Calculated properties

| crystal | symmetry | system | method | result | measured |
|---|---|---|---|---|---|
| Y2BP7O22 | R3c | - | a learned potential, harmonic, on a structure that the potential relaxed and DFT didn't | ratio of the lowest phonon gap's upper edge to its lower (1 if there is no gap) by a learned potential 1.03; zero-point energy by a learned potential 103.2 meV per atom; vibrational entropy at 298 K by a learned potential 512 J/(mol K) | - |
| rock-salt scandium mononitride (ScN) | No. 225 | at p = 3 GPa | PET-OMAD-S (machine-learned potential) | mean linear thermal expansion coefficient at 300 K 7.930 10⁻⁶/K; mean Grüneisen parameter at 300 K 1.732; heat capacity at constant pressure at 300 K 37.40 J/(mol K); entropy at 298.15 K 28.72 J/(mol K) | ScN (Fm-3m) at ambient pressure: linear thermal expansion coefficient = 8.1 10⁻⁶/K (Debye-Scherrer X-ray diffraction), heat capacity = 37 J/(mol K), standard entropy = 7.1 cal/(mol K) (298 K) |
| potassium iodide (KI) | No. 225 | - | DFT (PBE) | mean linear thermal expansion coefficient at 300 K 45.82 10⁻⁶/K; mean Grüneisen parameter at 300 K 1.656; heat capacity at constant pressure at 300 K 52.74 J/(mol K); entropy at 298.15 K 110.06 J/(mol K) | linear thermal expansion coefficient = 43 10⁻⁶/K (rock-salt), Grüneisen parameter = 1.63 (298 K, thermal expansion), heat capacity = 12.6 cal/(mol K), standard entropy = 106.3 J/(mol K) (298.15 K) |
| rock-salt lead(II) telluride (PbTe) | No. 225 | - | PET-OMAD-S (machine-learned potential) | mean linear thermal expansion coefficient at 300 K 24.56 10⁻⁶/K; mean Grüneisen parameter at 300 K 2.443; heat capacity at constant pressure at 300 K 52.04 J/(mol K); entropy at 298.15 K 110.44 J/(mol K) | linear thermal expansion coefficient = 19.8 10⁻⁶/K (cubic, 300 K), Grüneisen parameter = 2 (approximate value), heat capacity = 50.7 J/(mol K) (NaCl type, 300 K), standard entropy = 110 J/(mol K) (altaite, 298.15 K) |
| SrGaSnH | No. 156 | element: Sr | PBEsol, harmonic | ratio of the lowest phonon gap's upper edge to its lower (1 if there is no gap) by PBEsol 1.07; zero-point energy by PBEsol 58.0 meV per atom; vibrational entropy at 298 K by PBEsol 127.6 J/(mol K); mean frequency of Sr's vibrations by PBEsol 100 cm⁻¹; mean force constant of Sr by PBEsol 58 N/m; root-mean-square displacement of Sr along one axis at 0 K by PBEsol 0.0465 Å | - |
| L21 HfPd2Al | - | - | DFT (PBEsol) | lowest optical phonon at the zone centre (negative if imaginary) 81.50 cm⁻¹; mean linear thermal expansion coefficient at 300 K 11.75 10⁻⁶/K; mean Grüneisen parameter at 300 K 2.438; heat capacity at constant pressure at 300 K 99.56 J/(mol K); entropy at 298.15 K 164.76 J/(mol K) | linear thermal expansion coefficient = 14 10⁻⁶/K (cubic Heusler, 293 to 723 K, high-temperature powder x-ray diffraction) |
| CaZn5 | No. 191 | - | PET-OMAD-S (machine-learned potential) | lowest optical phonon at the zone centre (negative if imaginary) 79.15 cm⁻¹; mean linear thermal expansion coefficient at 300 K 22.89 10⁻⁶/K; thermal expansion coefficient across the c axis at 300 K 30.96 10⁻⁶/K; thermal expansion coefficient along the c axis at 300 K 6.739 10⁻⁶/K; mean Grüneisen parameter at 300 K 2.006; heat capacity at constant pressure at 300 K 149.58 J/(mol K) | - |
| Th3Bi4 | No. 220 | - | PBEsol, quasi-harmonic to first order, at constant pressure, with the electrons' part, if any | heat capacity at constant pressure at 300 K by PBEsol 175.7 J/(mol K) | - |
| AlB2-type TaB2 | P6/mmm | - | DFT (PBEsol) | mean linear thermal expansion coefficient at 300 K 6.015 10⁻⁶/K; mean Grüneisen parameter at 300 K 1.886; heat capacity at constant pressure at 300 K 50.25 J/(mol K); entropy at 298.15 K 47.37 J/(mol K) | linear thermal expansion coefficient = 8.2 10⁻⁶/K, heat capacity = 48.12 J/(mol K) (AlB2 type), standard entropy = 44.4 J/(mol K) (298 K) |
| Li4PdHg2Cd | I4/mmm | - | PBEsol, quasi-harmonic to first order, at constant pressure, with the electrons' part, if any | heat capacity at constant pressure at 300 K by PBEsol 195.2 J/(mol K) | - |
| D022 titanium trialuminide (TiAl3) | - | at p = 3 GPa | PET-OMAD-S (machine-learned potential) | entropy at 298.15 K 87.28 J/(mol K) | TiAl3 (γ, I4/mmm) at ambient pressure: standard entropy = 94.6 J/(mol K) (298 K) |
| CsRb4F5 | No. 12 | - | PET-MAD, harmonic (on a structure that the potential relaxed and DFT didn't) | ratio of the lowest phonon gap's upper edge to its lower (1 if there is no gap) by a learned potential 1.14; zero-point energy by a learned potential 23.6 meV per atom; vibrational entropy at 298 K by a learned potential 412 J/(mol K); harmonic heat capacity at 298 K by a learned potential 240 J/(mol K) | - |
| half-Heusler LiMgSb | - | - | r2SCAN+rVV10, harmonic | vibrational entropy at 298 K by r2SCAN 91.2 J/(mol K); lowest phonon among the waves that double the cell (negative if imaginary) by r2SCAN 60 cm⁻¹; highest phonon at Γ without the LO shift by r2SCAN 284 cm⁻¹; mean phonon frequency by r2SCAN 199 cm⁻¹; zero-point energy by r2SCAN 37.0 meV per atom; ratio of the lowest phonon gap's upper edge to its lower (1 if there is no gap) by r2SCAN 1.5 | - |
| GaAl2PSb2 | No. 8 | - | PET-OMAD-S (machine-learned potential) | lowest optical phonon at the zone centre (negative if imaginary) 59.69 cm⁻¹; mean linear thermal expansion coefficient at 300 K 4.236 10⁻⁶/K; mean Grüneisen parameter at 300 K 0.511; heat capacity at constant pressure at 300 K 135.60 J/(mol K); entropy at 298.15 K 191.04 J/(mol K) | - |
| NbVSe4 | No. 187 | double counting: fixed, kelvin: 600 | PBEsol+DMFT at 600 K with a fixed double counting | magnetic ions' share of the states at the poorer edge of the gap by DMFT, taken as 0 if there is no gap or a wide band sets it 0.0 %; electronic heat capacity coefficient by DMFT 25.2 mJ/(mol K²) | - |
| Ti2CN | P4/mmm | - | PET-OMAD-S (machine-learned potential) | mean linear thermal expansion coefficient at 300 K 6.888 10⁻⁶/K; mean Grüneisen parameter at 300 K 1.767; heat capacity at constant pressure at 300 K 70.48 J/(mol K); entropy at 298.15 K 52.72 J/(mol K) | TiC0.5N0.5 (alloy, Fm-3m): linear thermal expansion coefficient = 8.8 10⁻⁶/K (298 to 1273 K, high-temperature powder XRD) |